DFT results

Cmce BaB2Se6(001) on R-3m KErS2(10-14) by r2SCAN+rVV10 => ideal work of separation (W_sep) 0.31 J m-2, shortest nearest-neighbour distance across the interface 3.09 angstrom, interface dipole potential 0.39 eV
Al2GeO4(OH)2 (space group C2/c) by r²SCAN (remark: without LO-TO splitting) => ω_max(Γ) 3707 cm^-1
1T-PtS2 (space group P-3m1) by a model fitted to full electron-phonon transport (PBEsol, on bands fitted to HSE06's, with spin-orbit coupling) => peak directionally averaged thermoelectric power factor for holes, predicted by a model fit to full matrix elements 17 μW/(cm K²)
Pb5Ge3O11 (space group P3) by r²SCAN => formation enthalpy -1.57 eV per atom
half-Heusler LiInSn, positive charge carriers (holes) by r2SCAN + SOC (remark: The undoped crystal's own electrons and holes change the coefficient by 10 μV/K or more up to 10²⁰ per cm³ at 300 K, up to 10²⁰ at 600 K and up to 10²⁰ at 900 K, and the second set's often at heavier doping and lower temperature too. Those values, of which some even have their sign reversed, hang on the overlap, and on giving electrons and holes the same relaxation time. r2SCAN can close a real gap. HSE06 gives these bands no gap) => thermopower S with 1e+18 carriers/cm³ at room temperature -20 μV/K, thermopower S with 1e+19 carriers/cm³ at room temperature -18 μV/K, thermopower S with 1e+20 carriers/cm³ at room temperature 0 μV/K, thermopower S with 1e+21 carriers/cm³ at room temperature 19 μV/K
Pb2ZrTiO6 (space group I4mm) by r²SCAN => m_n* parallel to the (001) plane 0.68 m_0, effective mass of electrons along the crystallographic c axis 36 m_0
Sr2Cu2TeO6Br2 (space group P21/c) by r²SCAN => F_vib(50 K) 53 meV atom⁻¹, F_vib(100 K) 50 meV atom⁻¹, F_vib(200 K) 35 meV atom⁻¹, F_vib(298 K) 12 meV atom⁻¹, F_vib(600 K) -98 meV atom⁻¹, F_vib(1000 K) -299 meV atom⁻¹
KCdCl2Br (space group P4/mmm) by DFT-LDA => lowest zone-center optical phonon frequency (negative if imaginary) -64.28 cm^-1
MgO (space group Fm-3m) by HSE06+D3 => atomic volume 8.9 A^3/atom [observed: volume = 9.28 Å³/atom (77 K, diffraction)]
CaBeAsF (space group P4/nmm) by r²SCAN => nearest-neighbour Ca–F distance 2.32 angstrom, nearest-neighbour Be–As distance 2.33 angstrom
SrScO(BO3) (space group Pnma) by r²SCAN => EFG tensor eigenvalue V_zz for Sr 7.63 ×10²¹ V/m², asymmetry parameter of the electric field gradient at Sr 0.85, magnitude of C_Q(Sr) 56.3 MHz, Sr NQR frequency ν_NQR (highest line) 8.82 MHz, EFG tensor eigenvalue V_zz for Sc 5.06 ×10²¹ V/m², asymmetry parameter of the electric field gradient at Sc 0.21
CaMgSe2 (space group R-3m) by r²SCAN => ω_max 303 cm^-1, maximum longitudinal phonon frequency at the Gamma point 303 cm^-1, average phonon frequency 158 cm^-1, Debye temp. (from avg. phonon frequency) 303 K, width of the widest forbidden frequency range between phonon bands 0 cm^-1, E_ZPE 29.4 meV atom⁻¹